{"compound": "PbB5O7F3", "space_group": "Cmc2_1", "method": "DFT-r2SCAN", "bulk modulus [GPa]": 32.7}
{"compound": "C6H10N2Na2O10S2Zn", "space_group": "P2_1/c", "method": "r2SCAN+rVV10", "bulk modulus [GPa]": 27.7}
{"compound": "BaNi6P2", "space_group": "P4/mmm", "method": "DFT-r2SCAN", "bulk modulus [GPa]": 91.1}
{"compound": "BaTiS3", "space_group": "Cc", "method": "DFT-r2SCAN", "bulk modulus [GPa]": 37.2, "observed": "BaTiS3 (P63/mmc): bulk modulus 55.4 GPa (powder, synchrotron XRD in a diamond anvil cell)"}